Computed values

Crystal	Space group	Case	measured	Functional	Remark	Result
Ca4Ga2SnN6	No. 12	-	-	DFT (r2SCAN)	-	total magnetic moment per atom 0.00 μB per atom
Ti4C2AsP	P-6m2	neutral C-on-As antisite, 32-atom cell, from the pure elements	-	DFT (r2SCAN)	-	E_form 2.81 eV
ScAgOSe	No. 129	-	-	SevenNet-l3i5 (machine-learned potential)	without LO-TO splitting	top zone-centre optical mode 475 1/cm
MgGa2Zn2	I4/mmm	-	-	DFT (r2SCAN)	-	density of states within about 0.2 eV of the Fermi energy 0.242 states/eV per atom
CaZr5C3	No. 11	-	-	DFT (r2SCAN)	-	average volume per atom 18.8 Å³/atom
PrCrGe3	No. 194	-	-	DFT (r2SCAN)	-	absorption cross section per particle volume (C_abs/V) for a small sphere immersed in water, 400 to 700 nm 9.8 μm²/μm³; absorption cross section per particle volume (C_abs/V) for a small sphere immersed in water, 700 to 1350 nm 3.3 μm²/μm³
Ca2AlGa3Te8	Pm	-	-	DFT (PBEsol)	-	directional harmonic mean hole mass ⟨1/mh*⟩⁻¹ 0.414 m_0; GH 17.29 GPa; Hill-averaged Young's modulus 43.47 GPa; largest normal-mode wavenumber at the simulation cell's Brillouin-zone center 321.9 1/cm; E_mix (ref. CaAl2Te4 and CaGa2Te4, both Cccm) 0.396 meV/atom; ν_VRH 0.257
Ti2OsPdSb2	No. 122	-	-	DFT (r2SCAN)	-	size of the Sb NMR quadrupolar coupling CQ 40.5 MHz; highest nuclear quadrupole resonance frequency of antimony 10.8 MHz
Y2MnO4(AsO4)	No. 119	(110) surface plane, terminated by 2 O, with YAs beneath, from the bulk band edges	-	r2SCAN+U	-	E_vac − E_CBM 5.53 eV
Sr2Zn4SnGe3	No. 115	-	-	DFT (r2SCAN)	-	real part of the dielectric constant at a wavelength of 633 nm 11; imaginary part of the dielectric constant at a wavelength of 633 nm 20
ScAg3Au12	No. 123	-	-	DFT (r2SCAN)	-	average imaginary part of the interband relative permittivity (800–2500 nm) 43
K2TeO3 (potassium tellurite)	No. 147	Vac_K, Wyckoff position 1b at (0, 0, 0.5)	-	r2SCAN with HSE06 band edges	further charges may be stable	free-to-bound emission linewidth at 300 K (electron capture in charge state 0) 0.78 eV
Na2PbReCl8	No. 10	-	-	r2SCAN+rVV10	-	energy separation to the next valence band of the same spin 0.07 eV
CdZnS2	No. 8	-	-	optB86b-vdW	doubtful: it includes the strain energy of another functional's geometry	formation energy per atom -0.79 eV/atom
MnCr3(PO4)4	No. 6	-	-	r2SCAN+U	-	distance between the nearest phosphorus and oxygen atoms 1.51 angstrom; distance between the nearest manganese and oxygen atoms 1.85 angstrom; distance between the nearest chromium and oxygen atoms 1.91 angstrom
Pt2SeS3	No. 12	temp. 300 K	-	r2SCAN+rVV10	-	phonon frequency below which 50% of the heat is carried for a grain size of 100 nm 84 1/cm; phonon frequency below which 90% of the heat is carried for a grain size of 100 nm 140 1/cm
Pd8SnSb2	No. 12	121Sb Mössbauer spectrum	-	DFT (r2SCAN)	-	Sb isomer shift relative to InSb 1.34 mm/s; quadrupolar coupling constant at the Sb nucleus 3.22 mm/s; main component Vzz of the EFG tensor at Sb -7.34 ×10²¹ V/m²; Sb quadrupolar asymmetry parameter ηQ 0.73
CuMn4InSe8	No. 216	-	-	DFT (r2SCAN)	-	distance between the nearest copper and selenium atoms 2.43 angstrom; distance between the nearest indium and selenium atoms 2.57 angstrom; distance between the nearest manganese and selenium atoms 2.58 angstrom
Ni	I4/mmm	-	Ni (Fm-3m): volume = 10.94 Å³/atom (293 K, diffraction)	DFT (r2SCAN)	-	average volume per atom 10.6 Å³/atom
CaSnN2	I-42d	-	-	r2SCAN shifted to the HSE06 gap	-	calculated blueshift of the absorption onset from the bandgap 0.04 eV; photon energy at which the direct absorption coefficient reaches 10 μm⁻¹ 3.43 eV; linear absorption coefficient (direct transitions, 589 nm) 0.00 per μm; ideal solar conversion efficiency of a 0.5 micron thick PV cell without phonon-assisted absorption 14.4 %
Ba3Sr3Sb4As2	No. 189	-	-	r2SCAN+rVV10	-	rate of change of the band gap with pressure -4.3 meV/GPa; calculated slope of Eg versus the natural logarithm of volume 0.15 eV; calculated V(∂Eg^dir/∂V) 0.50 eV; bulk modulus (K) 36.0 GPa
Mg2ZnS2Se	No. 36	-	-	DFT (r2SCAN)	-	average electron effective mass 0.23 m_0
Ti2NbZnC	No. 123	-	-	DFT (r2SCAN)	-	formation energy per atom -0.44 eV/atom
La2InAlO6	No. 14	-	-	DFT (r2SCAN)	-	mean atoms-in-molecules (AIM) basin volume for La 17.6 Å³; mean atoms-in-molecules (AIM) basin volume for In 10.8 Å³; mean atoms-in-molecules (AIM) basin volume for Al 3.2 Å³; mean atoms-in-molecules (AIM) basin volume for O 12.6 Å³
SrPd2Al5	No. 71	-	-	DFT (r2SCAN)	-	elastic tensor component C44 44.3 GPa; elastic tensor component C55 47.8 GPa; elastic tensor component C66 61.2 GPa
1T-TiTe2	P-3m1	-	formation enthalpy = -50.9 kcal/mol	r2SCAN+rVV10	-	formation energy per atom -0.83 eV/atom
Ru3Al2Sn	No. 123	-	-	DFT (r2SCAN)	-	Fermi-level DOS including spin-orbit effects 0.70 per eV per atom
ScIn3S6	R3	-	-	r2SCAN with spin–orbit coupling	-	VB spin splitting 22 meV; spin-orbit-induced spin splitting in the conduction band 0.00 meV
(H3O)Al(H5O2)F5·2H2O	No. 7	-	-	r2SCAN+rVV10	-	E above hull 0.0 meV/atom; cohesive energy Ec 3.89 eV/atom; mass density 1.96 g/cm³
Y2MnC4	No. 2	-	-	DFT (r2SCAN)	-	volume scaling exponent of the magnetic moment 1.89; bulk modulus (K) 125 GPa
NaNbSe2	P63/mmc	-	-	r2SCAN+rVV10	-	compression modulus 71 GPa
LaScTe3	No. 62	-	-	r2SCAN+rVV10	-	rms atomic displacement of lanthanum per Cartesian direction at 0 K 0.041 angstrom; rms atomic displacement of scandium per Cartesian direction at 0 K 0.049 angstrom; rms atomic displacement of tellurium per Cartesian direction at 0 K 0.041 angstrom